Calculated properties

According to vdW-DF3-opt2, KTlLi$_{4}$Nb$_{2}$S$_{8}$ (space group Pm) has a calculated bandgap energy of 2.3 eV.
According to DFT-HSE06, C$_{11}$H$_{20}$N$_{2}$O$_{2}$ (space group Pc) has a calculated bandgap energy of 6.0 eV.
According to DFT-HSE06, RhVSe4 (space group P-1) has a calculated bandgap energy of 0.0 eV.
According to RS-DDH+SOC, AgTaCl$_{6}$ (space group R$\bar{3}$) (under biaxial strain of -0.75% in the (0001) plane) has a calculated bandgap energy of 4.0 eV.
According to DFT-HSE06, UZr2Se6 (space group P-31m) has a calculated bandgap energy of 1.7 eV.
At the DFT-HSE06 level, SnSi6C7 (space group Imm2) shows a calculated bandgap energy of 1.7 eV.
At the DFT-HSE06 level, NaBaLaH6 (space group P3) shows a calculated bandgap energy of 3.6 eV.
According to DFT-r2SCAN, Y3MgRhPt2Zn2 (space group Amm2) has a calculated bandgap energy of 0.0 eV.
According to r2SCAN+D3(BJ), AlSnO$_{3}$ (space group P$\bar{3}$1m) has a calculated bandgap energy of 2.7 eV.
At the DFT-HSE06 level, LiCu$_{2}$SbS$_{4}$ (space group I$\bar{4}$2m) shows a calculated bandgap energy of 1.2 eV.
According to PBEsol+DMFT, NiGaAs (space group P4/nmm) has a calculated bandgap energy of 0.0 eV.
At the DFT-r2SCAN level, LiO (space group P$\bar{6}$2m) shows a calculated bandgap energy of 2.5 eV. In experiments on LiO (P63/mmc), the optical gap is 3.0 eV (powder, 295 K, UV/Vis diffuse reflectance).
At the DFT-HSE06 level, BeP2O6 (space group C2/m) shows a calculated bandgap energy of 8.2 eV.
According to HSE12s, Sr$_{2}$RuCuZn$_{6}$ (space group C2/m) has a calculated bandgap energy of 0.0 eV.
At the DFT-r2SCAN level, La6PdGe2 (space group P-62m) shows a calculated bandgap energy of 0.0 eV.
According to G₀W₀@HSE06, chalcopyrite CdSiAs$_{2}$ (at the r2SCAN geometry) has a calculated bandgap energy of 1.7 eV. Experimentally, it has a band gap of 1.6 eV.
According to DFT (LDA), Zr$_{3}$Pt$_{2}$NiGe$_{3}$ (space group P3m1) (under biaxial strain of -0.5% in the (11$\bar{2}$0) plane) has a calculated bandgap energy of 0.9 eV.
At the DFT-HSE06 level, Cs$_{3}$SiSe$_{3}$ (space group C2/m) shows a calculated bandgap energy of 3.2 eV.
At the DFT-HSE06 level, BaNbF6 (barium niobium fluoride) (space group R-3m, #166) shows a calculated bandgap energy of 2.3 eV.
At the rMS-RPBEl level, In$_{3}$S$_{4}$ (space group Fd$\bar{3}$m) shows a calculated bandgap energy of 0.0 eV.
According to rVV10, FeCo2Ir2ZnGa2 (space group P4mm) has a calculated bandgap energy of 0.0 eV.
According to DFT-PBEsol, CsInO$_{2}$ (space group R$\bar{3}$m) (in the unit cell of RbInO$_{2}$) has a calculated bandgap energy of 2.5 eV.
At the DFT-r2SCAN level, ZnV$_{3}$O$_{7}$ (space group Pnma) shows a calculated bandgap energy of 1.3 eV.
According to DFT-HSE06, Li$_{2}$SnF$_{6}$ (space group P321) has a calculated bandgap energy of 7.9 eV.
At the DFT-HSE06 level, stannite Cu2ZnSiTe4 (space group I-42m) shows a calculated bandgap energy of 1.0 eV. In experiments on it, the band gap is 1.47 eV (tetragonal).
At the DFT-r2SCAN level, wurtzite ZnTe (space group P63mc) (+3.38% shear strain between [0001] and [1-100]) shows a calculated bandgap energy of 1.8 eV. In the lab, ZnTe (P63mc) shows a band gap of 2.3 eV (nanostructure, micro-photoluminescence of single nanowires at room temperature).
At the DFT-HSE06 level, CoPtCu$_{10}$ (space group C2/m) (at a pressure of 6 GPa) shows a calculated bandgap energy of 0.0 eV.
At the evGW@r2SCAN level, ordered BaSe$_{0.8}$Te$_{0.2}$ (space group Immm) shows a calculated bandgap energy of 3.3 eV.
At the DFT-r2SCAN level, In$_{2}$Al$_{4}$N$_{5}$As (space group P3m1) (in the unit cell of Ga$_{2}$Al$_{4}$N$_{5}$As) shows a calculated bandgap energy of 0.0 eV.
At the DFT-r2SCAN level, V8SeS3 (space group I4mm) shows a calculated bandgap energy of 0.0 eV.
At the HISS level, CoPt$_{3}$Cu$_{4}$ (space group P$\bar{1}$) shows a calculated bandgap energy of 0.0 eV.
At the PBE0 level, zinc blende BN shows a calculated bandgap energy of 6.6 eV. In the lab, it shows a band gap of 6.2 eV (zincblende, 298 K).